Task: estimate the PBEsol result for Al3BN4 (Cm).
Answer: volume per atom 9.3 Å^3/atom

Q: What does r2SCAN give for Be2SiC2 (P4_2/nmc)?
A: The volume per atom is 8.2 Å^3/atom.

Task: estimate the PET-OMAD-S (machine-learned potential) result for CaMg2Sb2 (C2/m).
Answer: volume per atom 27.7 Å^3/atom
Experiment gives CaMg2Sb2 (P-3m1) a volume of 28.51 Å³/atom (diffraction).

Q: What does PET-OMat-S (machine-learned potential) give for zinc-blende BN (+2.4% uniaxial strain along [110])?
A: The volume per atom is 6.1 Å^3/atom.
Measurements on unstrained BN (F-43m) find a volume of 5.91 Å³/atom (diffraction).

Q: What does r2SCAN+rVV10 give for Cs6K2O (I4/mmm)?
A: The volume per atom is 82.6 Å^3/atom.

Q: What does r2SCAN give for HfMo2O8 (I-4m2)?
A: The volume per atom is 14.0 Å^3/atom.

Q: What does LDA give for scheelite-type BaMoO4?
A: The volume per atom is 15.8 Å^3/atom.
In experiments on it, the volume is 16.67 Å³/atom (298 K, diffraction).

Task: estimate the r2SCAN result for AgYS2 (Fd-3m).
Answer: volume per atom 21.7 Å^3/atom

Task: estimate the optB88-vdW result for zinc-blende ZnS (F-43m) (-3% biaxial strain in the (001) plane).
Answer: volume per atom 19.5 Å^3/atom
In experiments on unstrained ZnS (F-43m), the volume is 19.78 Å³/atom (diffraction).

Q: What does r2SCAN+rVV10 give for β-V2O5 (P2_1/m)?
A: The volume per atom is 11.1 Å^3/atom.
In experiments on V2O5 (Pmmn), the volume is 12.91 Å³/atom (diffraction).

Task: estimate the r2SCAN+rVV10 result for 2H-MoS2 (P63/mmc).
Answer: volume per atom 18.1 Å^3/atom
In the lab, MoS2 (P63/mmc) shows a volume of 17.86 Å³/atom (diffraction).

Task: estimate the Vashishta (force field) result for SiO2 (C2).
Answer: volume per atom 16.9 Å^3/atom
In experiments on SiO2 (P3121), the volume is 12.58 Å³/atom (diffraction).

Q: What does PBEsol give for NbMoAlC (P-6m2)?
A: The volume per atom is 13.7 Å^3/atom.

Task: estimate the r2SCAN result for PbGe2O6 (C2/m).
Answer: volume per atom 11.3 Å^3/atom

Task: estimate the r2SCAN+rVV10 result for HCl (P213).
Answer: volume per atom 18.4 Å^3/atom
In experiments on HCl (Cmc21), the volume is 19.77 Å³/atom (diffraction).

Task: estimate the r2SCAN+rVV10 result for Ag2CrO4 (Pnma).
Answer: volume per atom 13.4 Å^3/atom
Measurements on it find a volume of 13.99 Å³/atom (diffraction).

Task: estimate the PBE+D3(BJ) result for antifluorite K2S.
Answer: volume per atom 33.0 Å^3/atom
In experiments on it, the volume is 33.65 Å³/atom (diffraction).

Q: What does r2SCAN give for CsBaAs (P4/nmm)?
A: The volume per atom is 45.8 Å^3/atom.

Q: What does PBE give for K4ZnAs2 (R-3m)?
A: The volume per atom is 37.2 Å^3/atom.
In the lab, it shows a volume of 36.67 Å³/atom (293 K, diffraction).

Task: estimate the PBE result for tetragonal SiS2 (I-42d) (-3% biaxial strain in the (001) plane).
Answer: volume per atom 22.5 Å^3/atom
Measurements on unstrained SiS2 (I-42d) find a volume of 21.34 Å³/atom (diffraction).

Task: estimate the r2SCAN+rVV10 result for Nb2CCl2 (R-3m).
Answer: volume per atom 16.8 Å^3/atom

Q: What does PBEsol give for B2 ScCu (Pm-3m)?
A: The volume per atom is 16.6 Å^3/atom.
Experiment gives it a volume of 17.26 Å³/atom (diffraction).

Task: estimate the r2SCAN result for CsTl4BrCl4 (P-3m1).
Answer: volume per atom 35.7 Å^3/atom

Task: estimate the HSE06 result for BiCuSCl2 (Cmc21).
Answer: volume per atom 22.6 Å^3/atom
Experiment gives BiCuSCl2 (Cmcm) a volume of 21.81 Å³/atom (diffraction).